At the r²SCAN level, TiZnGa2 (space group P4/mmm, No. 123) shows a net moment of 0.00 μB/atom.

According to r²SCAN, Mg3Rh4As (space group I4/mmm, No. 139) has a field gradient Vzz (Rh) of 2.37 ×10²¹ V/m², a field gradient's asymmetry (Rh) of 0.73, a field gradient Vzz (As) of 1.06 ×10²¹ V/m², a field gradient's asymmetry (As) of 0.00, a quadrupole coupling size (As) of 7.98 MHz and a highest NQR line (As) of 3.99 MHz.

According to r2SCAN+rVV10, Tl2GeS3 (space group P-1) has an energy of formation of -0.50 eV/atom.

At the r²SCAN level, the point defect N_{i} in In2O3 glass (mean over sites) (remark: the same calculation in HSE06 failed its lab check; a learned potential made the glass) shows a transition level above valence band (-1/-3) of 1.78 eV.

At the GGA-PBEsol level, SrAu2Ga2 (space group Fddd, No. 70) shows an energy of formation of -0.51 eV/atom.

According to GGA-PBEsol, In3Ga2P2As3 (space group Cm, No. 8) (remark: without LO-TO splitting) has a top optical phonon of 343 cm-1.

At the r²SCAN level, Hf4CN3 (space group Cmmm) shows an electron-phonon coupling constant λ of 0.593 and an electrons' mean free path at 300 K of 7.017 nm.

According to PET-OMat-S (machine-learned potential), FeNi9Cu2 (space group P4/mmm, No. 123) (-2.4% uniaxial strain along [001]) has a volume of 10.9 Å³/atom.

According to r²SCAN, ScRu4Ga3 (space group Pmmm, No. 47) has a bulk modulus of 198 GPa.

At the r²SCAN level, ScMo2N3 (space group P63/mcm) shows an energy of formation of -0.92 eV/atom.

At the r²SCAN level, perovskite-type CdVO3(120) shows a work function of 4.48 eV.

At the HSE06 + spin-orbit coupling level, electrons in the conduction band of Ag6CrSiO8 (space group I41/amd, No. 141) shows a Seebeck coefficient at 600 K (doping 1e+18 per cm³) of -505 μV/K, a Seebeck coefficient at 600 K (doping 1e+19 per cm³) of -314 μV/K and a Seebeck coefficient at 600 K (doping 1e+20 per cm³) of -136 μV/K.

According to r2SCAN+U+rVV10, CoGaBrCl4 (space group P-1, No. 2) has a quadrupole coupling size (Ga) of 31.0 MHz, a highest NQR line (Ga) of 16.4 MHz, a field gradient Vzz (Br) of -24.3 ×10²¹ V/m², a field gradient's asymmetry (Br) of 0.04, a quadrupole coupling size (Br) of 181 MHz and a highest NQR line (Br) of 90.6 MHz.

At the r²SCAN level, FeNb4Se8 (space group P63/mmc, No. 194) shows a states at the Fermi level of 0.41 per eV per atom.

At the r2SCAN + spin-orbit coupling level, Ti2Pt2InBi (space group I-42d) (remark: The undoped crystal's own electrons and holes change the coefficient by 10 μV/K or more up to 10¹⁸ per cm³ at 600 K and up to 10¹⁹ at 900 K, and the second set's often at heavier doping and lower temperature too. Those values hang on the gap, and on giving electrons and holes the same relaxation time) shows a undoped carriers of each sign (600 K) of 2.6e+17 per cm³ and a undoped carriers of each sign (900 K) of 7.4e+18 per cm³.

According to r²SCAN, Y2SbO2 (space group I4/mmm) has an elastic constant (C11) of 148 GPa, an elastic constant (C12) of 75.6 GPa, an elastic constant (C13) of 38.2 GPa, an elastic constant (C33) of 129 GPa, an elastic constant (C44) of 22.2 GPa and an elastic constant (C66) of 63.1 GPa.

According to rSCAN, Sr2AgPdAu8 (space group P-6m2) (1 + 1 superlattice) (remark: doubtful: it includes the strain energy of another functional's geometry) has an energy of formation of -0.47 eV/atom.

According to r²SCAN, BaCdAsF (space group P4/nmm) has a static permittivity of 17.3.

At the r²SCAN level, CaV2Ga4 (space group I4/mmm, No. 139) shows a quadrupole coupling size (V) of 5.44 MHz, a highest NQR line (V) of 1.17 MHz, a field gradient Vzz (Ga) of -7.57 ×10²¹ V/m², a field gradient's asymmetry (Ga) of 0.45, a quadrupole coupling size (Ga) of 31.3 MHz and a highest NQR line (Ga) of 16.2 MHz.

According to DD-RSH-CAM, the point defect In_{Cd} in CuCdGaS3 (space group Cm, No. 8) has a transition level above valence band (+1/0) of 1.98 eV and a transition level below conduction band (+1/0) of 0.02 eV.

According to BEEF-vdW, SrSn2Se4 (space group Fdd2, No. 43) (remark: it relaxed far from the starting structure) has a volume of 32.7 Å³/atom. When it is measured, the volume is 28.99 Å³/atom (293 K, diffraction).

According to r2SCAN+rVV10, SnAs3Te6 (space group P21/m, No. 11) has an electrons per atom (filled shells, Sn 5s) of 1.7, a band centre from the Fermi level (filled shells, Sn 5s) of -6.78 eV, an electrons per atom (filled shells, Sn 5p) of 2.2, a band centre from the Fermi level (filled shells, Sn 5p) of -4.44 eV, an electrons per atom (filled shells, As 4s) of 1.9 and a band centre from the Fermi level (filled shells, As 4s) of -10.72 eV.

According to HSE, GaGe6As (space group I-42m) has a volume of 23.2 Å³/atom.

At the HSE level, TaPd (space group P4/mmm, No. 123) shows a volume of 16.0 Å³/atom.